Formula  Space group  Theory  HSE06 volume at 300 K including vibrational effects [Å³ per atom]  Fraction of the positive contribution to thermal expansion canceled by modes with negative Grüneisen parameters at 300 K (HSE06) [%]  experimental value
orthorhombic CaSc2O4  No. 62  first-order quasi-harmonic phonons in HSE06 (with r2SCAN's k-mesh correction)  11.89  0.00  volume = 12.20 Å³/atom (diffraction)